Calculated properties

Task: estimate the DFT-r2SCAN result for Ag<sub>4</sub>TeS<sub>4</sub> in I4/m (remark: metallic, and in good metals electrons carry most of the heat).
Answer: bulk over shear modulus 9.78, longitudinal sound speed 3.39 km/s, transverse sound speed 1.02 km/s, mean sound speed 1.16 km/s, Debye temperature 120 K and minimum lattice thermal conductivity 0.37 W/(m K)

Task: estimate the DFT-r2SCAN result for Tb<sub>3</sub>Co<sub>3</sub>Ga in Cmcm.
Answer: shear modulus 27.9 GPa, Young's modulus 75.3 GPa, Poisson ratio 0.35, density 8.94 g/cm³, hydrostatic bulk modulus 82.3 GPa and universal anisotropy index 0.18

Task: estimate the DFT-r2SCAN result for BaCu<sub>2</sub>S<sub>2</sub> in Pnma.
Answer: volume 19.3 Å³/atom
When it is measured, the volume is 19.67 Å³/atom (diffraction).

Q: What does DFT-r2SCAN give for Yb2O2Se in P-3m1?
A: The resistivity times mean free path along worst axis is 53.8 ×10⁻¹⁶ Ω m² and the spin polarisation of current is 4 %.

Q: What does DFT-r2SCAN give for Mn<sub>3</sub>Au<sub>4</sub> in I4/mmm?
A: The formation energy is -0.29 eV/atom.

Task: estimate the DFT-r2SCAN result for SrIr2Sn2 in P4/nmm (remark: metallic, and in good metals electrons carry most of the heat).
Answer: bulk over shear modulus 3.29, longitudinal sound speed 3.92 km/s, transverse sound speed 1.82 km/s, mean sound speed 2.05 km/s, Debye temperature 217 K and minimum lattice thermal conductivity 0.53 W/(m K)

Q: What does r2SCAN+rVV10 give for YZrBi in P4/nmm?
A: The colour CIELAB (L*) is 70, the colour CIELAB (a*) is -2, the colour CIELAB (b*) is -2 and the colour CIELAB (C*) is 3.

Q: What does AM05 give for MgHg<sub>2</sub>Pb<sub>2</sub>Te<sub>5</sub> in Imm2 (remark: doubtful)?
A: The electron effective mass is 0.39 m_e.

Task: estimate the DFT-PBEsol result for Ca<sub>2</sub>Ti<sub>2</sub>SnO<sub>8</sub> in C2/m.
Answer: volume 12.8 Å³/atom

Q: What does r2SCAN+U give for CoAsO2Cl in P21/m?
A: The magnetic moment is 0.00 μB/atom.

Task: estimate the DFT-r2SCAN result for Mn<sub>3</sub>O<sub>5</sub> in P-1.
Answer: formation energy -2.03 eV/atom

Task: estimate the DFT-r2SCAN result for monoclinic Li<sub>3</sub>BN<sub>2</sub>.
Answer: highest polar longitudinal frequency 1823 cm-1

Q: What does DFT-r2SCAN give for EuAu<sub>5</sub>In in I-4m2?
A: The magnetisation is 0.57 T and the spin polarisation at Fermi level is 31 %.

Q: What does DFT-r2SCAN give for LaCu2GeSi in I4mm?
A: The reflectance (450 nm) is 47 %, the reflectance (550 nm) is 46 %, the reflectance (633 nm) is 48 % and the reflectance (650 nm) is 49 %.

Task: estimate the DFT-r2SCAN result for the (210) surface of LiMgAu in F-43m.
Answer: surface energy 0.49 J/m2

Task: estimate the r2SCAN+rVV10 result for a random alloy of B0.933V0.067N in P63/mmc.
Answer: mean nearest neighbour distances (B–N) 1.45 Å and mean nearest neighbour distances (V–N) 1.80 Å